Formula, Symmetry, Case, Method, Remark, Result, expt.
Bi2SiO5, Pnma, -, r2SCAN meta-GGA, -, cell volume per atom 14.4 A^3/atom, -
Ce2AmN3, Immm, -, r2SCAN meta-GGA, -, Bader volume averaged over Ce sites 17.7 Å³; Bader volume averaged over Am sites 19.0 Å³; Bader volume averaged over N sites 14.2 Å³, -
V2Pd4Au3, C2/m, -, r2SCAN meta-GGA, -, plasma energy 2.95 eV; RMS Fermi velocity 2.86 ×10⁵ m/s; product of electrical resistivity ρ and carrier mean free path λ 18.0 ×10⁻¹⁶ Ω m²; lowest Drude plasma frequency 2.09 eV; maximum plasma frequency 3.48 eV; product of bulk resistivity and mean free path (ρ0λ) along the optimal axis 14.2 ×10⁻¹⁶ Ω m², -
Y2MnAg, P4/mmm, -, r2SCAN meta-GGA, -, Y magnetic moment -0.13 μ_B; Mn magnetic moment 4.20 μ_B, -
Pt2AuB2, I4/mmm, -, r2SCAN meta-GGA, -, wavelength of the dip in R(λ) 720 nm; reflectance at the local minimum of the reflection spectrum 40 %, -
GaSnO(BO3), Pnma, 119Sn Mössbauer spectrum, r2SCAN meta-GGA, -, Sn Mössbauer isomer shift with respect to CaSnO3 or SnO2 3.08 mm/s; ΔEQ(Sn) 1.56 mm/s; Vzz(Sn) -18.8 ×10²¹ V/m²; tin electric field gradient (EFG) asymmetry parameter 0.07, -
RbCeSn2Br8, P-1, -, r2SCAN+U, -, [1−10]-direction electron mass 11 m_e, -
SrCuTeF, P4/nmm, -, r2SCAN meta-GGA, without LO-TO splitting, ω_max(Γ) 271 1/cm, -
beta-Mn2V2O7, C2/m, -, r2SCAN+U, -, K0 100 GPa, -
C13H8ClNO4, Cc, -, r2SCAN+rVV10, -, dNN(C–H) 1.08 Å; dNN(C–O) 1.21 Å; dNN(O–N) 1.22 Å; distance between nearest carbon atoms 1.38 Å; dNN(C–Cl) 1.73 Å, -
AlOCl on BiTeCl, -, -, r2SCAN+rVV10, -, interlayer adhesion energy 9.21 meV/Å^2; interlayer distance d 3.29 Å; interface dipole (ID) -0.0245 eV, -
DyVO4, I41/amd, -, PBEsol+U, -, maximum local spin moment 4.936 μ_B, "ordered moment = 9 μB (for Dy, 1.85 K)"
TaPd, P4/nmm, -, r2SCAN meta-GGA, -, K0 221 GPa, -
Pd4Si, P4/nbm, -, r2SCAN meta-GGA, -, reflectance at 450 nm 51 %; reflectance at 550 nm 57 %; reflectance at 633 nm 62 %; reflectance at 650 nm 63 %, -
YMn7O12, Im-3, -, r2SCAN+U, -, reflectance at 450 nm 13 %; reflectance at 550 nm 10 %; reflectance at 633 nm 6 %; reflectance at 650 nm 10 %, -
Ca3Mn(SO4)2(OH)6·3H2O, P63/mmc, -, r2SCAN+U and HSE06, -, εs 6.2, -
TlBiSe2, P63/mmc, -, HSE06 hybrid DFT, -, calculated band-gap energy 0.70 eV, -
AmPt, Cmcm, -, r2SCAN meta-GGA, -, product of resistivity and electron mean free path along the least favourable axis 21.7 ×10⁻¹⁶ Ω m²; spin polarisation of the current -46 %, -
KSmPdO3, C2/m, -, r2SCAN meta-GGA, -, K 3p orbital occupancy per atom 5.9; VBM-referenced center of mass of the occupied K 3p partial DOS -13.05 eV; Sm 5d orbital occupancy per atom 1.3; VBM-referenced center of mass of the occupied Sm 5d partial DOS -3.26 eV; Pd 4d orbital occupancy per atom 8.5; VBM-referenced center of mass of the occupied Pd 4d partial DOS -2.45 eV, -
CoRhAl4, Cmmm, -, DFT (PBEsol), -, ΔEf -0.59 eV/atom, -
monoclinic GeP, C2/m, -, r2SCAN+rVV10, -, Bader volume averaged over Ge sites 17.6 Å³; Bader volume averaged over P sites 25.2 Å³, -
Fr2Rb3IO6, C2/m, -, r2SCAN meta-GGA, -, energy above the convex hull 0.0 meV atom⁻¹; mass per unit volume 6.02 g/cm³; heat of formation with spin-orbit effects included -1.254 eV/atom, -
AuSb2As2, C2/m, -, r2SCAN+rVV10, -, Vzz(Sb) -2.62 ×10²¹ V/m²; antimony electric field gradient (EFG) asymmetry parameter 0.89; magnitude of the Sb quadrupole coupling constant 34.5 MHz; highest ν_NQR(Sb) 9.28 MHz; Vzz(As) 4.46 ×10²¹ V/m²; arsenic electric field gradient (EFG) asymmetry parameter 0.11, -
TbCrO4, I41/a, -, r2SCAN+U, 4f moments left out; the magnetic order is undecided, highest magnetic moment on any atom 0.80 μ_B; μ0M 0.00 T; min(E_non-FM) − EFM 0.0 meV per magnetic atom, "ordered moment = 8.97 μB (for Tb, at 2 K, by neutron diffraction, on a powder)"
Nb10Ga3Sn3, Fmm2, -, r2SCAN meta-GGA, -, mean Bader charge on niobium atoms 0.58 e; mean Bader charge on gallium atoms -0.91 e; mean Bader charge on tin atoms -1.01 e, -
CuF3, C2/m, -, r2SCAN+D3(BJ), doubtful, lattice parameter c 4.741 Å, -
Gd2B4O9, P-1, (100) surface, r2SCAN meta-GGA, -, E_surf 0.88 J/m2, -
Zr2PtGa2, C2/m, -, r2SCAN meta-GGA, -, real permittivity ε′ at 633 nm 1.1; imaginary dielectric function ε2(633 nm) 18, -
C17H17NO, P21, -, r2SCAN+rVV10, -, elastic modulus c44 6.2 GPa; elastic modulus c55 4.5 GPa; elastic modulus c66 4.6 GPa; elastic modulus c15 -0.8 GPa; elastic modulus c25 1.9 GPa; elastic modulus c35 0.9 GPa, -
CrSi, P213, -, r2SCAN meta-GGA, -, average on-site force constant of Cr 222 N/m; average on-site force constant of Si 165 N/m, -
(110) PBr7 surface, Pnma, "a half-occupied layer of Br termination above a half-occupied layer of Br, Br, Br, a half-occupied layer of Br, a half-occupied layer of Br and P, from the bulk band edges", HSE06 hybrid DFT, -, E_vac − E_CBM 4.51 eV, -
ZnBeTe2, Cm, -, r2SCAN+rVV10, -, elastic modulus c11 111 GPa; elastic modulus c12 24.9 GPa; elastic modulus c13 33.0 GPa; elastic modulus c22 104 GPa; elastic modulus c23 38.3 GPa; elastic modulus c33 100 GPa, -